Simulation summary

Crystal; Space group; Method; Highest mode slope [cm-1/GPa]; Highest mode Gruneisen parameter; Least Gruneisen parameter of modes from 50 cm-1; Bulk modulus [GPa]; lab value
rhombohedral GaSiSe; No. 166; r²SCAN+rVV10; 6.8; 0.46; -0.4; 35; -
orthorhombic strontium copper oxide SrCu2O3; No. 65; r²SCAN; 4.0; 0.59; -0.5; 90; -
orthorhombic Zr-Pt compound ZrPt; No. 63; r²SCAN; 2.3; 2.12; 1.4; 175; -
tetragonal BaSe3 (barium triselenide); No. 113; r²SCAN+rVV10; 1.2; 0.17; -0.02; 36; -
orthorhombic Ti-W compound TiW; No. 38; r²SCAN; 1.6; 1.15; 0.64; 205; -
rhombohedral indium chromium vanadium oxide In2CrVO6; No. 146; r²SCAN+U; 5.4; 1.59; 0.29; 191; -
γ-Nb4N3; -; r²SCAN; 3.7; 1.84; 1.0; 300; -
FeB-type zirconium monogermanide; -; r²SCAN; 3.7; 1.90; 1.2; 132; -
D022 niobium trialuminide; -; r²SCAN; 4.1; 1.54; 1.54; 136; -
orthorhombic Pd-In compound Pd2In; No. 62; r²SCAN; 3.2; 2.40; 1.4; 146; -
rhombohedral GeSb2Te4 (GST124); No. 160; r²SCAN+rVV10; 2.4; 0.40; 0.4; 30; -
orthorhombic gadolinium aluminum oxide Gd3AlO6; No. 36; r²SCAN; 5.1; 0.99; 0.6; 146; -
La2BiO2; I4/mmm; r²SCAN; 6.5; 0.94; 0.72; 63; -
ZnC4N6; Pnma; r²SCAN+rVV10; 8.8; 0.06; -3.7; 15; -
Ta2AlC MAX phase; -; r²SCAN; 3.3; 1.02; 1.0; 208; bulk modulus 251 GPa (by compression in a diamond-anvil cell)
tetragonal Nb5Si3 (pentaniobium trisilicide); No. 140; r²SCAN; 3.3; 1.41; 1.01; 204; -
monoclinic Sc4Te5S; No. 12; r²SCAN+rVV10; 3.0; 0.45; 0.45; 43; -